Formula, Symmetry, Case, Method, Result, observed
CoPt3, Pm-3m, +1.2% shear strain between [110] and [001], r2SCAN, density of states N(E) averaged over approximately E_F ± 0.2 eV 0.797 states/eV per atom; Fermi velocity averaged over the Fermi surface 4.161 10⁵ m/s; spin polarization P close to the Fermi level -13.04 %; highest spin moment of any atom 2.281 Bohr magnetons; strain energy per atom 0.796 meV per atom; shear stress σ_s 1.477 GPa, "unstrained CoPt3 (Pm-3m): ordered moment = 1.64 μB (for Co, polarized neutron diffraction)"
Fe₃Sc₂Si₃, "P4/nmm, No. 129", compare: mixture, LDA, V_LDA 13.74 Å³ per atom; LDA formation energy -0.715 eV atom⁻¹; maximum local magnetic moment (LDA) 0.00 Bohr magnetons, -